compound & symmetry & case & method & remark & result & experiment \\
\hline
Cd$_{2}$MgO$_{3}$ & Cc & - & DFT (r2SCAN) & - & vibrational entropy at 50 K 18.0 J/(mol K); vibrational entropy at 100 K 48.0 J/(mol K); vibrational entropy at 200 K 101.4 J/(mol K); vibrational entropy at 298 K 145.2 J/(mol K); vibrational entropy at 600 K 238.2 J/(mol K); vibrational entropy at 1000 K 312.0 J/(mol K) & - \\
BaSr3SnS5 & P1 & - & a learned potential, harmonic, at constant volume, on a structure that the potential relaxed and DFT didn't & - & MLIP harmonic C$_{V}$(298 K) 237 J/(mol K) & - \\
In$_{2}$Ni & Fm$\bar{3}$m & - & PBEsol+DMFT & - & Sommerfeld constant 3.450 mJ/(mol K²) & - \\
B2 MgTl & Pm-3m & - & PET-OMAD-S (machine-learned potential) & - & α$_{V}$/3 (300 K) 28.59 10⁻⁶/K; Grüneisen constant γ at 300 K 1.911; isobaric heat capacity at 300 K 51.04 J/(mol K); entropy at 298.15 K 95.70 J/(mol K) & - \\
GaSc$_{3}$C & Pm$\bar{3}$m & - & DFT (r2SCAN) & - & energy above the convex hull 0.0 meV per atom; cohesive energy E$_{c}$ 5.29 eV atom⁻¹; DOS(E$_{F}$) 0.07 per eV per atom; Sommerfeld parameter γ from the bare DOS at E$_{F}$ 0.75 mJ/(mol K²); density ρ 4.04 g/cm^3 & - \\
Fe2Rh6Pd & C2/m & - & DFT (r2SCAN) & - & energy above the convex hull 67 meV per atom; cohesive energy E$_{c}$ 5.17 eV atom⁻¹; DOS(E$_{F}$) 1.05 per eV per atom; Sommerfeld parameter γ from the bare DOS at E$_{F}$ 22.23 mJ/(mol K²); density ρ 11.32 g/cm^3 & - \\
AlMnCu$_{2}$ Heusler alloy & - & - & DFT (r2SCAN) & - & energy above the convex hull 0.0 meV per atom; cohesive energy E$_{c}$ 3.88 eV atom⁻¹; DOS(E$_{F}$) 0.30 per eV per atom; Sommerfeld parameter γ from the bare DOS at E$_{F}$ 2.88 mJ/(mol K²); density ρ 6.74 g/cm^3 & density = 6.6 g/cm³ (β, ordered Heusler, calculated from X-ray structure) \\
Rh$_{4}$TiSr$_{2}$As$_{3}$ & P$\bar{4}$m2 & - & DFT (r2SCAN) & - & energy above the convex hull 85 meV per atom; cohesive energy E$_{c}$ 4.74 eV atom⁻¹; DOS(E$_{F}$) 0.53 per eV per atom; Sommerfeld parameter γ from the bare DOS at E$_{F}$ 12.4 mJ/(mol K²); density ρ 7.69 g/cm^3 & - \\
TaAgPtPd & I-4m2 & - & PBEsol+DMFT & - & Sommerfeld constant 9.516 mJ/(mol K²) & - \\
Fr2MgZn3F12 & R-3m & - & DFT (r2SCAN) & - & energy above the convex hull 0.0 meV per atom; DOS(E$_{F}$) 0.27 per eV per atom; Sommerfeld parameter γ from the bare DOS at E$_{F}$ 11.7 mJ/(mol K²); density ρ 5.38 g/cm^3; formation energy per atom including spin-orbit coupling -2.655 eV atom⁻¹ & - \\
Cu$_{4}$KF$_{8}$ & C2/m & - & DFT (r2SCAN) & - & energy above the convex hull 92 meV per atom; cohesive energy E$_{c}$ 3.69 eV atom⁻¹; DOS(E$_{F}$) 0.97 per eV per atom; Sommerfeld parameter γ from the bare DOS at E$_{F}$ 29.8 mJ/(mol K²); density ρ 3.43 g/cm^3 & - \\
distorted 1T-niobium ditelluride (NbTe2) & - & - & r2SCAN+rVV10 & - & heat capacity C$_{v}$ at 50 K 28.8 J/(mol K); heat capacity C$_{v}$ at 100 K 54.0 J/(mol K); heat capacity C$_{v}$ at 200 K 68.1 J/(mol K); heat capacity C$_{v}$ at 298 K 71.7 J/(mol K); heat capacity C$_{v}$ at 600 K 74.1 J/(mol K); heat capacity C$_{v}$ at 1000 K 74.4 J/(mol K) & - \\
Ir$_{3}$La$_{3}$Si & C2/m & - & DFT (r2SCAN) & - & energy above the convex hull 65 meV per atom; cohesive energy E$_{c}$ 6.27 eV atom⁻¹; DOS(E$_{F}$) 0.50 per eV per atom; Sommerfeld parameter γ from the bare DOS at E$_{F}$ 8.26 mJ/(mol K²); density ρ 10.51 g/cm^3; formation energy per atom including spin-orbit coupling -0.843 eV atom⁻¹ & - \\
ZnRu$_{4}$Zr$_{5}$ & P4/mmm & - & DFT (r2SCAN) & - & energy above the convex hull 7 meV per atom; cohesive energy E$_{c}$ 6.14 eV atom⁻¹; DOS(E$_{F}$) 0.19 per eV per atom; Sommerfeld parameter γ from the bare DOS at E$_{F}$ 4.4 mJ/(mol K²); density ρ 8.78 g/cm^3 & - \\
Rh$_{3}$BaB$_{2}$ & P6/mmm & -1% biaxial strain in the (0001) plane & PBEsol+DMFT & - & Sommerfeld constant 4.710 mJ/(mol K²) & - \\
SrZn(SeO4)2 & R-3 & - & DFT (r2SCAN) & - & vibrational entropy at 50 K 28 J/(mol K); vibrational entropy at 100 K 85 J/(mol K); vibrational entropy at 200 K 188 J/(mol K); vibrational entropy at 298 K 270 J/(mol K); vibrational entropy at 600 K 445 J/(mol K); vibrational entropy at 1000 K 589 J/(mol K) & - \\
vanadium diphosphide (VP2) & C2/m & - & PBEsol+DMFT & - & Sommerfeld constant 0.966 mJ/(mol K²) & - \\
ZnTa$_{8}$ & - & thin (110)-oriented layer, about 14 Å thick, with Ti for the outermost Ta & PBEsol+DMFT & - & Sommerfeld constant 49.122 mJ/(mol K²) & - \\
LuY3O6 & C2 & - & DFT (r2SCAN) & - & vibrational entropy at 50 K 11 J/(mol K); vibrational entropy at 100 K 46 J/(mol K); vibrational entropy at 200 K 130 J/(mol K); vibrational entropy at 298 K 203 J/(mol K); vibrational entropy at 600 K 358 J/(mol K); vibrational entropy at 1000 K 481 J/(mol K) & - \\
AlWTi$_{2}$ & P4/mmm & - & PBEsol+DMFT & - & Sommerfeld constant 5.804 mJ/(mol K²) & - \\
CuSn with silver occupying 4 out of 10 copper sites and zinc occupying 2 out of 10 tin sites & - & - & DFT (r2SCAN) & it fails the test of stability & relative formation volume -0.153 %; ΔH$_{f}$ 0.0173 eV/atom; energy relative to competing phases 0.065 eV/atom & - \\
lanthanum pentanickel (LaNi5) & P6/mmm & on the lattice of PuNi5 & PBEsol+DMFT & - & Sommerfeld constant 35.760 mJ/(mol K²) & unstrained LaNi5 (P6/mmm): Sommerfeld coefficient = 34.32 mJ/(mol K²) (from data at 1.6-4.2 K, heat capacity) \\
W$_{3}$Ta & P2/m & - & DFT (r2SCAN) & - & vibrational entropy at 50 K 8.4 J/(mol K); vibrational entropy at 100 K 39.2 J/(mol K); vibrational entropy at 200 K 93.2 J/(mol K); vibrational entropy at 298 K 130.0 J/(mol K); vibrational entropy at 600 K 198.0 J/(mol K); vibrational entropy at 1000 K 248.4 J/(mol K) & - \\
chalcopyrite copper gallium diselenide (CuGaSe2) & - & at 2 GPa & PET-OMAD-S (machine-learned potential) & - & frequency of the lowest Γ-point optical mode (negative values denote imaginary frequencies) 55.92 cm⁻¹; α$_{V}$/3 (300 K) 6.465 10⁻⁶/K; Grüneisen constant γ at 300 K 0.799; isobaric heat capacity at 300 K 94.56 J/(mol K); entropy at 298.15 K 145.36 J/(mol K) & CuGaSe2 (I-42d) at ambient pressure: linear thermal expansion coefficient = 5.2 10⁻⁶/K (along c, 295 K) \\
TaMoCo & P3m1 & - & PBEsol+DMFT & - & Sommerfeld constant 14.142 mJ/(mol K²) & - \\
D1a Ni$_{4}$W & - & - & PBEsol+DMFT & - & Sommerfeld constant 13.560 mJ/(mol K²) & - \\
Co$_{3}$Mo & Pmmn & - & PBEsol+DMFT & - & Sommerfeld constant 22.392 mJ/(mol K²) & - \\
CsRbVS3 & C2/m & - & r2SCAN+rVV10 & - & heat capacity C$_{v}$ at 50 K 62.4 J/(mol K); heat capacity C$_{v}$ at 100 K 97.2 J/(mol K); heat capacity C$_{v}$ at 200 K 124.8 J/(mol K); heat capacity C$_{v}$ at 298 K 136.2 J/(mol K); heat capacity C$_{v}$ at 600 K 145.8 J/(mol K); heat capacity C$_{v}$ at 1000 K 148.2 J/(mol K) & - \\
PdRuF6 & R-3 & - & DFT (r2SCAN) & - & heat capacity C$_{v}$ at 50 K 34.4 J/(mol K); heat capacity C$_{v}$ at 100 K 81.6 J/(mol K); heat capacity C$_{v}$ at 200 K 139.2 J/(mol K); heat capacity C$_{v}$ at 298 K 165.6 J/(mol K); heat capacity C$_{v}$ at 600 K 189.6 J/(mol K); heat capacity C$_{v}$ at 1000 K 196.0 J/(mol K) & - \\
FeSn2 & I4/mcm & - & DFT (r2SCAN) & - & energy above the convex hull 124 meV per atom; cohesive energy E$_{c}$ 3.60 eV atom⁻¹; DOS(E$_{F}$) 0.18 per eV per atom; Sommerfeld parameter γ from the bare DOS at E$_{F}$ 1.29 mJ/(mol K²); density ρ 8.45 g/cm^3; formation energy per atom including spin-orbit coupling 0.128 eV atom⁻¹ & - \\
Sn$_{2}$BaO$_{3}$ & Cmcm & - & DFT (r2SCAN) & - & heat capacity C$_{v}$ at 50 K 45.6 J/(mol K); heat capacity C$_{v}$ at 100 K 78.0 J/(mol K); heat capacity C$_{v}$ at 200 K 113.4 J/(mol K); heat capacity C$_{v}$ at 298 K 129.0 J/(mol K); heat capacity C$_{v}$ at 600 K 144.0 J/(mol K); heat capacity C$_{v}$ at 1000 K 147.6 J/(mol K) & - \\
CuBa$_{2}$S$_{3}$ & Immm & - & PBEsol+DMFT & - & Sommerfeld constant 1.602 mJ/(mol K²) & - \\